Simulation summary

Formula; Symmetry; Case; measured; Theory; Remark; Result
GdIn3S6; P21/m, No. 11; -; -; DFT-r2SCAN; -; "V_zz(Gd) 5.26 ×10²¹ V/m²; (V_xx − V_yy)/V_zz at the Gd site 0.67; magnitude of e²qQ/h at the Gd site 161 MHz; highest nuclear quadrupole resonance frequency of gadolinium 86.6 MHz"
Mn2S4Ti; Imma, No. 74; -; -; DFT-r2SCAN; -; "unscreened plasma frequency 1.11 eV; r.m.s. Fermi speed 2.19 ×10⁵ m/s; resistivity–mean free path product (ρλ) 92.4 ×10⁻¹⁶ Ω m²; minimum plasma frequency 0.77 eV; maximum plasma frequency 1.45 eV; best-axis ρλ 55.9 ×10⁻¹⁶ Ω m²"
As2CuLaNaNi; P3m1, No. 156; 1/1 SL; -; AM05; -; density of states within about 0.4 eV of the Fermi energy 0.549 states/eV per atom
rubidium indium pyrophosphate; P21/c, No. 14; (001) face, half a layer of O termination above O; -; DFT-r2SCAN; -; surface energy per unit area 0.54 J/m2
Ir(111) on PbO(001) (litharge structure); -; -; -; r²SCAN+rVV10; this method failed a lab check: a work of adhesion's change between two substrates; "work of separation 1.07 J/m2; effective work of adhesion min(W_sep, 2γ_metal) 1.07 J/m2; contact angle θ 129 deg"
Gd7Pd3; P63mc; -; -; DFT-r2SCAN; -; "imaginary part of the interband dielectric function at 3 eV 8.7; imaginary part of the interband dielectric function at 5 eV 6.7"
La2Ti2O7; P21; F on O's site, site 2a at 0.4 0.76 0.06; -; r²SCAN with HSE06 band edges; further charges may be stable; FWHM at 300 K of the luminescence from hole capture by a centre of charge 0 0.60 eV
C12H8CoCuN8O4; C2/c, No. 15; -; -; r²SCAN+rVV10; -; "m*_DOS (electrons) 6.9 m₀; effective density of states in the conduction band at 300 K 4.6e+20 cm⁻³; energy of the next same-spin conduction band above the lowest conduction band 0.00 eV; energy offset to the CBM of the other spin channel 0.96 eV; effective mass of a hole (m*_h) 30 m₀; m*_DOS,h 13 m₀"
GeIrTe; P21/c; -; -; r²SCAN with spin–orbit coupling; -; "valence-band spin splitting 0.00 meV; valence-band spin-splitting constant 0.00 eV Å; SOC-induced conduction-band spin splitting 0.00 meV; spin-splitting parameter α of the conduction band 0.00 eV Å"
CeMoO4Br; Pc; -; -; r²SCAN+U; One compound that might be among its lowest competing phases, CeMo16O44 (space group R-3, with 61 atoms in its primitive cell), went uncalculated, so the energy above the hull may be too low; convex hull distance ΔE_hull 0.0 meV/atom
AcCrO6U; P-31c, No. 163; -; -; r²SCAN+U; -; "V_zz(O) 2.96 ×10²¹ V/m²; (V_xx − V_yy)/V_zz at the O site 0.59; magnitude of e²qQ/h at the O site 1.83 MHz; highest nuclear quadrupole resonance frequency of oxygen 0.519 MHz"
PbFCl-type FNdS; -; phosphorus atom occupying a sulfur lattice site; -; r²SCAN with HSE06 band edges; -; "zero-phonon line (ZPL) for hole capture at q = -1 1.37 eV; Franck–Condon shift for hole capture at charge -1 0.56 eV; mean phonon energy of the q → q + 1 hole-capture transition with q = -1 28 meV; Huang–Rhys factor S (lower bound, hole capture, q = -1) 19.5; classical barrier height E_b for nonradiative h⁺ capture at q = -1 0.29 eV; E_em (radiative h⁺ capture, initial charge -1) 0.81 eV"
ordered Sr0.5Ca0.5F2; P4/nmm, No. 129; 4/4 SL; -; DFT-HSE06; -; calculated band-gap energy 8.96 eV
AgCu2Y3; P4/mmm, No. 123; -; -; DFT-HSE06; -; ΔE_f -0.29 eV per atom
amorphous Hf75Zr17Si8 oxide; -; -; -; DFT-r2SCAN; a learned potential made the glass; static k value 19.344
Al2LaO6Sc; P-3m1, No. 164; +1.5% axial strain in the [11-20] direction; -; G0W0+BSE; doubtful; binding energy E_b of the lowest-energy direct exciton 0.625 eV
SrSnS3; Pnma; electrons; -; HSE06 with spin–orbit coupling; -; "S (300 K, doping 1e+18 cm⁻³) -516 uV/K; S (300 K, doping 1e+19 cm⁻³) -320 uV/K; S (300 K, doping 1e+20 cm⁻³) -144 uV/K; S (300 K, doping 1e+21 cm⁻³) -34 uV/K"
ordered Ge0.125Si0.875; R3m, No. 160; -; -; DFT-HSE06; -; calculated band-gap energy 1.08 eV
SrAg2ZrCl8; P-1; -; -; r²SCAN+rVV10; -; energy spacing of the two uppermost valence bands 0.09 eV
calcium metavanadate; C2/m, No. 12; hydrogen interstitial defect; -; r²SCAN with HSE06 band edges; -; "zero-phonon line (ZPL) for hole capture at q = 0 2.98 eV; Franck–Condon shift for hole capture at charge 0 0.73 eV; mean phonon energy of the q → q + 1 hole-capture transition with q = 0 123 meV; Huang–Rhys factor S (lower bound, hole capture, q = 0) 5.9; classical barrier height E_b for nonradiative h⁺ capture at q = 0 1.75 eV; E_em (radiative h⁺ capture, initial charge 0) 2.25 eV"
Zn0.25Mn0.75S; F-43m, No. 216; random substitutional alloy; -; DFT-r2SCAN; -; ΔE_f -1.07 eV per atom
amorphous Hf12.5Al25O62.5; -; nitrogen interstitial defect, site average; -; DFT-HSE06; "this method failed its lab check; a learned potential made the glass"; "effective on-site correlation energy U at charge 0 0.47 eV; effective on-site correlation energy U at charge -1 1.20 eV; effective on-site correlation energy U at charge -2 -0.75 eV"
rhombohedral lithium niobate; R3c, No. 161; cerium atom occupying a lithium lattice site; -; DFT-HSE06; further charges may be stable; FWHM at 300 K of the luminescence from hole capture by a centre of charge +2 0.65 eV
orthorhombic yttrium tungstate; -; chlorine atom occupying an oxygen lattice site, 8d site (0.16, 0.14, 0.21); -; r²SCAN with HSE06 band edges; -; "zero-phonon line (ZPL) for hole capture at q = 0 4.16 eV; Franck–Condon shift for hole capture at charge 0 1.49 eV; mean phonon energy of the q → q + 1 hole-capture transition with q = 0 59 meV; classical barrier height E_b for nonradiative h⁺ capture at q = 0 1.20 eV; E_em (radiative h⁺ capture, initial charge 0) 2.67 eV; FWHM at 300 K of the luminescence from hole capture by a centre of charge 0 0.77 eV"
BiCa2Pd4Sn3; P-4m2, No. 115; -; -; DFT-r2SCAN; -; Fermi-level density of states 0.46 per eV per atom
defect chalcopyrite zinc aluminum selenide; -; -; band gap = 3.52 eV (13 K, optical energy gap); GW (G₀W₀@r²SCAN); -; calculated band-gap energy 3.92 eV
C14H18Cl2N2O2; P-1; -; -; r²SCAN+rVV10 shifted to the HSE06 gap; -; "long-wavelength refractive index 1.79; electronic dielectric constant 3.21; index of refraction at 589 nm 1.85; Δn (long-wavelength limit) 0.382; Δn(589 nm) 0.460; V-number 17"
Br4Cl2Fr2Nb; I4/mmm, No. 139; -; -; r²SCAN+rVV10; -; "m*_DOS (electrons) 3.7 m₀; effective density of states in the conduction band at 300 K 1.8e+20 cm⁻³; energy of the next same-spin conduction band above the lowest conduction band 0.04 eV; effective mass of a hole (m*_h) 14 m₀; m*_DOS,h 6.8 m₀; effective density of states in the valence band at 300 K 4.4e+20 cm⁻³"
corundum (aluminum oxide); -; iron interstitial defect; -; DFT-HSE06; -; "E(4+/3+) - E_VBM 0.00 eV; E_CBM - E(4+/3+) 8.09 eV; E(3+/2+) - E_VBM 1.77 eV; E_CBM - E(3+/2+) 6.33 eV; E(2+/+) - E_VBM 4.64 eV; E_CBM - E(2+/+) 3.46 eV"
O5Os2; C2/c, No. 15; -; -; DFT-r2SCAN; -; minimum osmium–oxygen bond distance d_min 1.85 Å
Al3La2Pt; R-3m, No. 166; 2 GPa; -; DFT-r2SCAN; -; dilatation ΔV/V -2.158 %
Mn2Ta3V; P4/mmm, No. 123; -; -; DFT-r2SCAN; -; "elastic stiffness C11 403 GPa; elastic stiffness C12 136 GPa; elastic stiffness C13 121 GPa; elastic stiffness C33 357 GPa; elastic stiffness C44 93.8 GPa; elastic stiffness C66 87.0 GPa"